| compound | space group | system | method | remark | result | observed |
|---|---|---|---|---|---|---|
| Sr2CeO4 (distrontium cerium oxide) | Pbam, no. 55 | electron carriers | HSE06+SOC | The electrons are so heavy that they may hop rather than move in bands, which the calculation assumes | peak thermoelectric power factor per relaxation time at 300 K 9.4 ×10¹⁰ W/(m K² s); peak thermoelectric power factor per relaxation time at 600 K 9.2 ×10¹⁰ W/(m K² s); peak thermoelectric power factor per relaxation time at 900 K 7.7 ×10¹⁰ W/(m K² s) | - |
| Pd8InGa2 | C2/m, no. 12 | - | r2SCAN | - | Pd 4d partial density of states at the Fermi level per eV per Pd atom 0.27; In 5s partial density of states at the Fermi level per eV per In atom 0.077; In 5p partial density of states at the Fermi level per eV per In atom 0.34; Ga 4s partial density of states at the Fermi level per eV per Ga atom 0.097; Ga 4p partial density of states at the Fermi level per eV per Ga atom 0.32 | - |
| Hf3Nb2Ga3 | P6_3/mcm, no. 193 | (21-31)-oriented surface | r2SCAN | - | surface energy per unit area 2.31 J m⁻² | - |
| Am(IO3)3 | P2_1/c, no. 14 | - | r2SCAN | - | volume per atom 16.1 A^3/atom | volume = 15.39 Å³/atom (203 K, diffraction) |
| C6H6Br2Cl2CuN4 | C2/c | - | r2SCAN+rVV10 | - | energy above hull (E_hull) 232 meV/atom; atomization energy per atom 4.40 eV atom⁻¹; ρ 2.44 g/cm^3 | - |
| ScTiO3 | R-3, no. 148 | - | r2SCAN+U | - | C11 333 GPa; C12 158 GPa; C13 132 GPa; C33 262 GPa; C44 35.9 GPa; C14 5.7 GPa | - |
| amorphous Ge85Si10La5 oxide | - | - | r2SCAN+rVV10 | a learned potential made the glass; this method failed its lab check; its conductivities tend to be low | 600 K thermal conductivity by the Allen-Feldman (AF) method 0.678 W m-1 K-1 | - |
| Mg2ZnO3 | Cc, no. 9 | - | r2SCAN | - | 3d-projected electron count per Zn site in the occupied bands 9.9; occupied Zn 3d band centre relative to the VBM -3.99 eV; 2p-projected electron count per O site in the occupied bands 5.5; occupied O 2p band centre relative to the VBM -1.85 eV | - |
| La2AgAuO4 | P-1, no. 2 | +2% strain applied along the [010] axis | r2SCAN | doubtful | hole effective mass (harmonic mean over directions) 0.846 m0 | - |
| Cs2Ag2PuSe4 | C2/m, no. 12 | - | HSE06 | - | calculated minimum direct band gap 0.97 eV | - |
| Rb2UCl6 (dirubidium uranium hexachloride) | P2_1/c, no. 14 | - | r2SCAN+U | - | calculated minimum direct band gap 1.93 eV; calculated E_g^SOC 1.69 eV | - |
| YAl3C3 | P6_3/mmc, no. 194 | electron carriers | r2SCAN+SOC | The undoped crystal's own electrons and holes change the coefficient by 10 μV/K or more up to 10¹⁸ per cm³ at 300 K, up to 10¹⁹ at 600 K and up to 10²⁰ at 900 K, and the second set's often at heavier doping and lower temperature too. Those values hang on the gap, and on giving electrons and holes the same relaxation time. r2SCAN usually makes a gap too narrow. HSE06 gives these bands a gap of 0.60 eV | S at carrier concentration 1e+18 cm⁻³ and T = 900 K -97 uV/K; S at carrier concentration 1e+19 cm⁻³ and T = 900 K -146 uV/K; S at carrier concentration 1e+20 cm⁻³ and T = 900 K -219 uV/K; S at carrier concentration 1e+21 cm⁻³ and T = 900 K -87 uV/K | - |
| RbI2Br4 | Fddd, no. 70 | - | r2SCAN+rVV10 | - | real part of the dielectric function at 633 nm 4.6; dielectric loss factor ε″ at 633 nm wavelength 2.7 | - |
| Pr2Re3B6 | C2/c, no. 15 | - | r2SCAN | - | ε″ (interband, 3 eV) 16; ε″ (interband, 5 eV) 11 | - |
| Ti2Cu3Al | P6_3/mmc, no. 194 | - | r2SCAN | - | shortest Cu–Cu distance 2.41 angstrom; minimum Cu–Al interatomic distance 2.46 angstrom; minimum Ti–Cu interatomic distance 2.83 angstrom | - |
| Sr2Pt3O8 | C2/m, no. 12 | - | r2SCAN | without LO-TO splitting | highest optical phonon frequency at Γ 652 1/cm | - |